Calculated properties

monoclinic Si3As4O12 (C2) | r2SCAN+rVV10 | bulk modulus B 29 GPa
monoclinic SrCa4Ag (P2_1/m) | r²SCAN | per-atom electron population of the occupied Ag(4d) states 9.9 | centre of gravity of the occupied Ag 4d states with respect to the Fermi energy -5.15 eV
orthorhombic CuZn3InS5 (C222_1) | r2SCAN+rVV10 | bulk modulus B 80 GPa
monoclinic PtTiSe4 (P2/m) | HSE | calculated monolayer bandgap E_g 0.58 eV
orthorhombic LaFeRu (Imma) | r²SCAN | modulus of elasticity in shear 25.1 GPa | E-modulus 70.1 GPa | Poisson's ratio σ 0.40 | ρ_calc 8.86 g/cm^3 | bulk modulus 114 GPa | universal anisotropic index 1.0
hexagonal Ti2Ge (P-62m) | r²SCAN | near-Fermi-level density of states (DOS, window half-width ≈ 0.2 eV) 0.562 states/eV per atom
AlN (F-43m), +2% biaxial strain in the (001) plane | HSE03 | calculated band gap E_g 4.1 eV; vs experimental value: unstrained AlN (zincblende, F-43m): band gap = 5.34 eV
wurtzite HgTe (P6_3mc) | r2SCAN+rVV10 | avg. Bader vol. (Hg) 29.9 Å3 | avg. Bader vol. (Te) 39.5 Å3
monoclinic GeNb2O6 (Cc), arsenic on the germanium site | r2SCAN with HSE06 band edges (remark: further charges may be stable) | zero-phonon line (ZPL) for hole capture at q = 0 2.34 eV | Franck–Condon shift for hole capture at charge 0 0.50 eV | average phonon energy ⟨ħω⟩ for hole trapping at a defect of charge 0 80 meV | HR factor S, lower limit (h⁺ capture, charge state 0) 6.2 | crossing-point barrier for nonradiative multiphonon hole capture by the center in charge state 0 1.70 eV | peak emission energy E_em for hole capture at charge 0 (if radiative) 1.84 eV
orthorhombic Y6Zn5Al (Cmmm) | r²SCAN | bulk modulus B 65 GPa
alpha-As | r2SCAN+rVV10 | V/N 22 Å^3/atom; vs experimental value: volume = 21.30 Å³/atom (4 K, diffraction)
tetragonal HfCu12 (I4/mmm) | r²SCAN | unscreened Drude plasma frequency ħω_p 4.78 eV | lowest of the three principal unscreened plasma energies 3.97 eV | lowest-energy plasmon 12.11 eV | LSPR quality factor −ε′/ε″ (λ = 633 nm) 0.64 | solar absorptance α_s (opaque) 27 % | fraction of daylight transmitted by a 10-nm-thick film 25 %